Calculated properties

Calculations on amorphous Si0.81Y0.13La0.06Ox with r2SCAN+rVV10 (remark: a learned potential made the glass) yield a material density of 2.91 g/cc.
Calculations on NiTa2O6 [Cmmm] with PBEsol+U (remark: not the ground state) yield a maximum spin magnetic moment on a single atom of 1.746 Bohr magnetons. As measured, NiTa2O6 (tri-rutile, P42/mnm) has an ordered moment of 1.93 μB (for Ni, 2 K, neutron powder diffraction).
Calculations on MnP-type CoP with r2SCAN yield a d ln μ/d ln V of the magnetic moment μ of 1.77 and a modulus of hydrostatic compression of 199 GPa.
With r2SCAN+rVV10, we obtain for potassium hexachloroplatinate (110) [Fm-3m] covered by calcium monophosphide (10-10) [P-62m] a work of separation of 1.47 J/m^2, a smallest cross-interface atomic separation of 2.66 Å and an interface dipole (ID) of -2.09 eV.
With r2SCAN+rVV10, we obtain for Rb5PuO4 [P-1] a number of interstitial electrons per formula unit of 0.30.
Calculations on Cs2LiCrI6 [P-3m1] with r2SCAN + SOC yield a magnetic anisotropy energy density of 0.064 MJ/m³.
Calculations on AgCsO2 [Cmcm] with r2SCAN + SOC yield a spin splitting ΔEVB of 0.00 meV, a linear-in-k valence-band spin-splitting parameter of 0.00 eV Å, a spin-splitting energy ΔE (CB) of 0.00 meV and a conduction-band spin-splitting constant α of 0.00 eV Å.
With r2SCAN, we obtain for RhCoSi [Cmcm] an average Bader charge of Co of 0.05 e, an average Bader charge of Rh of -0.62 e and an average Bader charge of Si of 0.57 e.
Calculations on a (10-10)-oriented NiYP surface [P63/mmc] (half a layer of Y termination above NiP) with r2SCAN yield a work function of 2.88 eV.
Calculations on 1L-PdS2 in contact with 1T-TaSe2 with r2SCAN+rVV10 yield an unrelaxed work of separation W_sep of 0.281 J/m^2, a vertical separation dz at the interface of 3.165 Å and a WF of the contact of 4.834 eV.
With r2SCAN+rVV10, we obtain for ordered W0.5Mo0.5SeS [P-3m1] a highest lattice vibrational frequency of 431 cm-1, a DOS-weighted average phonon frequency ωav of 244 cm-1, a first-moment Debye temperature of 467 K, a widest phononic band gap of 37 cm-1, a zero-point vibrational energy (ZPVE) of 45.3 meV per atom and a specific isochoric heat capacity cv at T = 298 K of 0.262 J/(g K).
With r2SCAN, we obtain for a (11-20)-oriented PtCa4O6 surface [R-3c] a surface ionization potential of 3.96 eV.